Ti$_4$CN$_3$ (No. 65) (+1.6% uniaxial strain along [010], other dimensions held) was studied in r²SCAN, where its electronic density of states near the Fermi level (within about 0.2 eV) equals 0.370 states/eV per atom, its strain energy E$_s$ equals 3.934 meV atom⁻¹ and its uniaxial stress σ (positive in tension) equals 8.489 GPa.
Ta$_2$ZrHfSi$_2$ (No. 107) was studied in PBEsol, where its electronic density of states near the Fermi level (within about 0.2 eV) equals 0.483 states/eV per atom, its Voigt–Reuss–Hill shear modulus equals 67.05 GPa, its Young's modulus (Voigt–Reuss–Hill average) equals 177.6 GPa, its elastic tensor component C$_{11}$ equals 213.2 GPa, its elastic tensor component C$_{12}$ equals 191.1 GPa and its elastic tensor component C$_{13}$ equals 89.14 GPa.
the TaHf$_2$Ca$_3$N$_6$(100) surface (No. 12) (20.8 Å film) was studied in SOGGA, where its electronic density of states near the Fermi level (within about 0.2 eV) equals 0.158 states/eV per atom.
NiSi$_2$ (No. 123) was studied in HSE06, where its electronic density of states near the Fermi level (within about 0.2 eV) equals 0.291 states/eV per atom and its average band velocity magnitude at E$_F$ equals 7.368 10⁵ m/s.
Within r²SCAN, the SnGaCu$_2$La(100) surface (No. 129) (6.6 Å film) is found to have an electronic density of states near the Fermi level (within about 0.2 eV) of 0.794 states/eV per atom.
PdPtMgGe (No. 47) was studied in LDA, where its electronic density of states near the Fermi level (within about 0.2 eV) equals 0.458 states/eV per atom and its average band velocity magnitude at E$_F$ equals 6.114 10⁵ m/s.
IrMo$_3$Zr$_2$ (No. 166) (+4.5% shear strain between [11-20] and [1-100]) was studied in HISS, where its electronic density of states near the Fermi level (within about 0.2 eV) equals 0.572 states/eV per atom, its strain energy E$_s$ equals 7.029 meV atom⁻¹ and its shearing stress equals 2.836 GPa.
Hf5Hg (P4/mmm) was studied in MS2, where its electronic density of states near the Fermi level (within about 0.2 eV) equals 1.122 states/eV per atom.
Ir$_2$VTiY (No. 119) was studied in HSE06, where its electronic density of states near the Fermi level (within about 0.2 eV) equals 0.496 states/eV per atom, its Voigt–Reuss–Hill shear modulus equals 55.67 GPa, its Young's modulus (Voigt–Reuss–Hill average) equals 151.0 GPa, its elastic tensor component C$_{11}$ equals 250.8 GPa, its elastic tensor component C$_{12}$ equals 133.4 GPa and its elastic tensor component C$_{13}$ equals 137.0 GPa.
Within r²SCAN, V2PdN (R-3m) is found to have an electronic density of states near the Fermi level (within about 0.2 eV) of 0.803 states/eV per atom, an average band velocity magnitude at E$_F$ of 3.482 10⁵ m/s, a Drude ħω_p (rms average over x, y and z) of 5.144 eV, an in-plane Drude plasma frequency of 5.679 eV, a directionally averaged resistivity–mean free path product of 7.156 10⁻¹⁶ Ω m² and a (ρλ)_ab of 5.865 10⁻¹⁶ Ω m².
Sr$_2$N$_2$Cl (No. 15) (-3% biaxial strain in the (001) plane) was studied in PBEsol, where its electronic density of states near the Fermi level (within about 0.2 eV) equals 0.447 states/eV per atom, its strain energy E$_s$ equals 10.94 meV atom⁻¹ and its mean in-plane stress (negative in compression) equals -3.212 GPa.
Si3Sn (Pm-3m) was studied in PBEsol (remark: doubtful), where its electronic density of states near the Fermi level (within about 0.2 eV) equals 0.385 states/eV per atom.
TiO (P-6m2) was studied in PBEsol, where its electronic density of states near the Fermi level (within about 0.2 eV) equals 0.035 states/eV per atom.
AgY$_4$Mg$_3$ (No. 123) was studied in MS-B86bl, where its electronic density of states near the Fermi level (within about 0.2 eV) equals 1.006 states/eV per atom.
FePt2Zn (P4/mmm) was studied in HISS, where its electronic density of states near the Fermi level (within about 0.2 eV) equals 0.225 states/eV per atom, its degree of spin polarisation around E$_F$ equals -14.19 % and its largest local spin magnetic moment μ$_{spin}$ equals 3.528 μ_B.
the rutile MoO$_2$(110) surface (10.4 Å film) was studied in r²SCAN, where its electronic density of states near the Fermi level (within about 0.2 eV) equals 0.396 states/eV per atom.
Within PBEsol, Fe$_3$As$_2$ (No. 164) (on the lattice of Ru3As2) (remark: doubtful) is found to have an electronic density of states near the Fermi level (within about 0.2 eV) of 1.035 states/eV per atom, a degree of spin polarisation around E$_F$ of -18.63 % and a largest local spin magnetic moment μ$_{spin}$ of 2.376 μ_B.
Within optB86b-vdW, Pt$_2$TiSe$_6$ (No. 164) (at 8 GPa) is found to have an electronic density of states near the Fermi level (within about 0.2 eV) of 0.294 states/eV per atom.
Sn$_4$ZnSeTe$_4$ (No. 107) was studied in r2SCAN+rVV10, where its electronic density of states near the Fermi level (within about 0.2 eV) equals 0.109 states/eV per atom.
AuNi3 (Pm-3m) (on the lattice of AuCu3) was studied in HSE06, where its electronic density of states near the Fermi level (within about 0.2 eV) equals 0.678 states/eV per atom, its degree of spin polarisation around E$_F$ equals -61.70 % and its largest local spin magnetic moment μ$_{spin}$ equals 0.904 μ_B.
Within PBEsol, Heusler GaMnCo$_2$ (No. 225) (+3% uniaxial strain along [111]) is found to have an electronic density of states near the Fermi level (within about 0.2 eV) of 0.580 states/eV per atom, an average band velocity magnitude at E$_F$ of 1.890 10⁵ m/s, a degree of spin polarisation around E$_F$ of 72.49 %, a largest local spin magnetic moment μ$_{spin}$ of 2.670 μ_B, a strain energy E$_s$ of 11.07 meV atom⁻¹ and a uniaxial stress σ (positive in tension) of 10.13 GPa. When unstrained GaMnCo2 (L21, Fm-3m) is measured, the ordered moment is 3 μB (for Mn).
A free-standing 2D crystal of ZnSnS$_2$ (two layers, turned 180°, S over S) was studied in LDA, where its electronic density of states near the Fermi level (within about 0.2 eV) equals 0.251 states/eV per atom.
CuLi$_7$ (No. 65) was studied in AM05 (remark: doubtful), where its electronic density of states near the Fermi level (within about 0.2 eV) equals 0.388 states/eV per atom.
Zn5AuCu2 (I4/mmm) was studied in r²SCAN, where its electronic density of states near the Fermi level (within about 0.2 eV) equals 0.223 states/eV per atom.
CdMgSe$_2$ (No. 123) was studied in LDA (VWN), where its electronic density of states near the Fermi level (within about 0.2 eV) equals 0.183 states/eV per atom and its average band velocity magnitude at E$_F$ equals 3.465 10⁵ m/s.
Ga$_2$Au$_3$Ba (No. 191) (on the lattice of BaPd3Ga2) was studied in HSE06, where its electronic density of states near the Fermi level (within about 0.2 eV) equals 0.351 states/eV per atom.
Ag2Cu3CoSn2 (Pm) (at 4 GPa) was studied in PBEsol, where its electronic density of states near the Fermi level (within about 0.2 eV) equals 0.499 states/eV per atom.
Au5Sn (R32) was studied in MS-PBEl, where its electronic density of states near the Fermi level (within about 0.2 eV) equals 0.264 states/eV per atom.
Within r2SCAN+D3(BJ)-ATM, Ti3Cu4 (I4/mmm) (+2% biaxial strain in the (001) plane) is found to have an electronic density of states near the Fermi level (within about 0.2 eV) of 0.400 states/eV per atom, a degree of spin polarisation around E$_F$ of -7.14 % and a largest local spin magnetic moment μ$_{spin}$ of 0.367 μ_B. When unstrained Ti3Cu4 (I4/mmm) is measured, the ordered moment is 0.17 μB (single crystal, for Ti, 5 K, single-crystal neutron diffraction).
Sn$_2$PtNiSr (No. 129) was studied in r²SCAN, where its electronic density of states near the Fermi level (within about 0.2 eV) equals 0.529 states/eV per atom.
Within r²SCAN, a (10-10)-cut slab of Bi$_2$Sn$_3$PdSr$_3$ (about 14 Å thick (on the ordered crystal's own axes), with Eu for the outermost Sr) is found to have an electronic density of states near the Fermi level (within about 0.2 eV) of 0.845 states/eV per atom, a degree of spin polarisation around E$_F$ of 66.33 % and a largest local spin magnetic moment μ$_{spin}$ of 6.542 μ_B.
Within r²SCAN, NiTe$_2$ (No. 166) is found to have an electronic density of states near the Fermi level (within about 0.2 eV) of 0.574 states/eV per atom and an average band velocity magnitude at E$_F$ of 4.619 10⁵ m/s.